Crystal, Symmetry, System, lab value, Theory, Remark, Result
"film of pyrite-type RuTe2(110) on hexagonal MoTe2(0001), lattice match 2", -, -, -, r²SCAN+rVV10, -, separation work 0.297 J m⁻²; minimum atom–atom distance between film and substrate 3.36 Å; interfacial dipole 0.145 eV
"cubic GaP(110) on top of cubic Si(110), lattice match 2", -, -, "the interface of Si with GaP: valence band offset = 0.8 eV (Si's edge is the higher, photoemission), conduction band offset = 0.33 eV (in size, (110) face, amorphous or crystalline Si on GaP(110), photoemission)", r²SCAN+rVV10 with dielectric-dependent hybrid r²SCAN band edges, this method missed its lab check, valence band step from Si to GaP -0.52 eV; conduction band step from Si to GaP 0.68 eV
Ag1 F6 Ga1 Sn1, "P3, no. 143", under biaxial strain of +3% in the (0001) plane, -, HSE06 hybrid DFT, -, theoretical lowest direct bandgap 5.181 eV
AsRhF6, R-3, -, -, DFT (PBEsol), -, ε(0) 17
Hf6In2N, P-3m1, -, -, r2SCAN meta-GGA, -, G-modulus 59.1 GPa; Young's modulus 154 GPa; Poisson ratio 0.30; ρ 12.4 g/cm^3; B 128 GPa; Ranganathan–Ostoja-Starzewski anisotropy index 0.41
Ga3 Ni1 Ta2, "P63/mmc, no. 194", -, -, r2SCAN meta-GGA, -, mean Bader effective charge Q_B of Ta 0.70 e; mean Bader effective charge Q_B of Ni -0.63 e; mean Bader effective charge Q_B of Ga -0.26 e
rubidium tellurate (Rb2TeO4), "C2/m, no. 12", -, -, r²SCAN shifted to the HSE06 gap, -, photon energy hν at the 1 per micron onset of direct absorption 5.01 eV; theoretical absorption onset relative to the band gap 0.41 eV; photon energy hν at the 10 per micron onset of direct absorption 5.41 eV; absorption coefficient at 589 nm from direct transitions 0.00 per μm; η_max of an ideal 0.5 μm thick solar cell (direct transitions only) 0.0 %
As1 B1 Ga1 N1, "P3m1, no. 156", -, -, PET-OMat-S (machine-learned potential), -, mean atomic volume 13 Å³ per atom
Ag1 B4 Mo4 Sb1, "C2221, no. 20", -, -, r2SCAN meta-GGA, -, heat of formation -0.3 eV per atom
La3 Sb5 Ti1, "P63/mcm, no. 193", -, -, r²SCAN+rVV10, -, average second-order on-site IFC of La atoms 95 N/m; average second-order on-site IFC of Ti atoms 104 N/m; average second-order on-site IFC of Sb atoms 94 N/m
Cl6 Cs1 Na2 Pu1, "R3, no. 146", -, -, r²SCAN+U, -, net magnetic moment μ 0.5 μB/atom
Li8 Pb3, "R-3m, no. 166", electrons, -, HSE06 with spin–orbit coupling, -, 600 K Seebeck coefficient when doped to 1e+18 carriers per cubic centimeter 3 μV K⁻¹; 600 K Seebeck coefficient when doped to 1e+19 carriers per cubic centimeter 3 μV K⁻¹; 600 K Seebeck coefficient when doped to 1e+20 carriers per cubic centimeter 3 μV K⁻¹
F2 Ra1 Sr1, "R-3m, no. 166", -, -, r2SCAN meta-GGA, -, wavenumber of the lowest-lying optical phonon at the Brillouin zone centre (negative if imaginary) 69.21 cm⁻¹
film of cubic TaN(100) on rhombohedral AlF3(01-12), -, -, -, r²SCAN+rVV10, -, minimum atom–atom distance between film and substrate 2.10 Å; interfacial dipole -3.01 eV
film of ferroelectric orthorhombic HfO2(100) on orthorhombic GeAsSe(001), -, -, -, r²SCAN+rVV10, -, separation work 0.507 J m⁻²; minimum atom–atom distance between film and substrate 2.93 Å; interfacial dipole 0.934 eV
Ba7Ti2Ta4O21, R-3m, -, -, HSE06 hybrid DFT, -, theoretical band gap 4.3 eV
manganese telluride (MnTe), "F-43m, no. 216", -, "MnTe (F-43m): Young's modulus = 34 GPa (film, nanoindentation on the), bulk modulus = 37 GPa (film, from Brillouin-scattering elastic constants); MnTe (hexagonal, P63/mmc): density = 6 g/cm³ (298 K)", r²SCAN+rVV10, -, G-modulus 11.5 GPa; Young's modulus 31.7 GPa; Poisson ratio 0.37; ρ 4.91 g/cm^3; B 42.2 GPa; Ranganathan–Ostoja-Starzewski anisotropy index 0.64
Ag7Au3, C2/m, -, -, r2SCAN meta-GGA, -, G-modulus 30.8 GPa; Young's modulus 85.0 GPa; Poisson ratio 0.38; ρ 12.9 g/cm^3; B 118 GPa; Ranganathan–Ostoja-Starzewski anisotropy index 1.1
zinc arsenate (Zn3(AsO4)2), "P21/c, no. 14", -, -, r2SCAN meta-GGA, -, electron effective mass at 7° from the a axis 0.33 m_e; b-axis electron effective mass 0.37 m_e; conduction-band effective mass at 7° from the normal to the (001) plane 0.38 m_e
corundum-structured In2O3(0001) with a Mo(110) overlayer, -, -, -, r²SCAN+rVV10 with HSE06 band edges, -, Schottky barrier height for electrons -1.29 eV
defect chalcopyrite zinc aluminum telluride, -, -, -, DFT (PBEsol), -, mean atomic volume 30 Å³ per atom
Ca1 Mn3 Si2, "P6/mmm, no. 191", -, -, r2SCAN meta-GGA, -, ρ 4.41 g/cm^3; E_compound − E_competing phases 99 meV/atom; cohesion energy 3.85 eV per atom; DOS at the Fermi level 0.49 per eV per atom
B4 Ni1 O10 Y2, "P21/c, no. 14", -, -, r²SCAN+U, -, root-mean-square displacement of Y along one axis at 298 K 0.056 Å; root-mean-square displacement of Ni along one axis at 298 K 0.059 Å; root-mean-square displacement of B along one axis at 298 K 0.059 Å; root-mean-square displacement of O along one axis at 298 K 0.062 Å
C4 K1 La1 N8 Si1, "P21212, no. 18", -, -, r2SCAN meta-GGA, -, root-mean-square displacement of K along one axis at 0 K 0.072 Å; root-mean-square displacement of La along one axis at 0 K 0.035 Å; root-mean-square displacement of Si along one axis at 0 K 0.046 Å; root-mean-square displacement of C along one axis at 0 K 0.063 Å; root-mean-square displacement of N along one axis at 0 K 0.072 Å
As1 Sn1 Ti1, "P4/nmm, no. 129", -, -, r2SCAN meta-GGA, -, bare Drude plasma energy 5.38 eV; lowest of the three principal unscreened plasma energies 3.76 eV; position of the lowest plasmon resonance 16.99 eV; solar absorptivity of the opaque material 42 %; visible light transmission (VLT) through a 10 nm film 25 %; width of the photon-energy range with hyperbolic dispersion 0.00 eV
MnPd3, I4/mmm, -, -, r2SCAN meta-GGA, -, 3d-projected local density of states at the Fermi level per eV per manganese atom 0.20; 4d-projected local density of states at the Fermi level per eV per palladium atom 0.59
Ag1 Na1 Si1 Te4 Zn1, "I-4, no. 82", -, -, SCAN+rVV10, -, heat of formation -0.3 eV per atom
Pd1 Ta2, "Fmmm, no. 69", "(001) slab, 12.8 Å thick layer", -, HSE06 hybrid DFT, -, theoretical band gap 0.0 eV
La1 Ni3 Si2, "P63/mmc, no. 194", -, -, r2SCAN meta-GGA, -, lattice parameter along the a axis 3.947 Å; unit-cell parameter c 13.68 Å; ρ 6.676 g/cm^3; mean nearest-neighbour distance 2.467 Å; separation of the closest pair of atoms 2.291 Å
monoclinic CaSi2O5, -, "(110) slab, top layer O, then CaSi, from the bulk band edges", -, r2SCAN meta-GGA, -, CBM depth below vacuum 2.0 eV
Cu2 Se3 Si1, "Cmc21, no. 36", -, -, r2SCAN meta-GGA, -, powder d_eff 33.3 pm/V; largest nonlinear optical coefficient d with fundamental and second harmonic polarised in the same direction 64.3 pm/V; Miller's ratio 0.052 pm/V
Ca1 Fe1 Mn2 O10 Sr3, "I4mm, no. 107", -, -, r²SCAN+U, -, shortest Fe–O distance 1.88 Å; shortest Mn–O distance 1.90 Å; shortest Sr–O distance 2.51 Å; shortest Ca–O distance 2.63 Å